DFT (PBEsol) run on NbLaO4 (P4/nbm) (remark: without LO-TO splitting) finished: highest phonon wavenumber at q = 0 (without LO–TO splitting) = 772 cm^-1 [experiment: NbLaO4 (C2/c): highest zone-centre phonon = 803 cm⁻¹ (at room temperature, by Raman spectroscopy, on a polycrystal)]
r2SCAN+U+rVV10 run on MnK4Br6 (R-3c) (remark: without LO-TO splitting) finished: highest phonon wavenumber at q = 0 (without LO–TO splitting) = 181 cm^-1